Computed values

AuNb<sub>6</sub>Ru (No. 200) | DFT (r2SCAN) | atomic volume: 17 A^3/atom
Nb3SeI3Br4 (P3m1) | r²SCAN+rVV10 | atomic volume: 28 A^3/atom
hexagonal Na<sub>3</sub>Sb | DFT (r2SCAN) | atomic volume: 29 A^3/atom; vs measured: volume = 29.48 Å³/atom (diffraction)
AgAu<sub>6</sub>Ba<sub>2</sub>Ga (No. 166) | DFT (r2SCAN) | atomic volume: 25 A^3/atom
Ba<sub>4</sub>Bi<sub>2</sub>Pt (No. 122) | r²SCAN+rVV10 | atomic volume: 39 A^3/atom
Ir<sub>8</sub>Y<sub>3</sub>Zn (No. 160) | DFT (r2SCAN) | atomic volume: 17 A^3/atom
AlF<sub>6</sub>K<sub>3</sub> (No. 225) | r²SCAN+rVV10 | atomic volume: 15 A^3/atom
BCuZr (No. 63) | DFT (r2SCAN) | atomic volume: 13 A^3/atom
chalcopyrite BCuS<sub>2</sub>, ε_[110] = -1%, uniaxial | DFT-PBEsol | atomic volume: 14 A^3/atom
C18H48Ge4Si (R3) | r²SCAN+rVV10 | atomic volume: 9 A^3/atom
GeHgTe (No. 156) | r²SCAN+rVV10 | atomic volume: 27 A^3/atom
C54 TiSi2 (Fddd) | DFT (r2SCAN) | atomic volume: 14 A^3/atom; vs measured: volume = 14.14 Å³/atom (diffraction)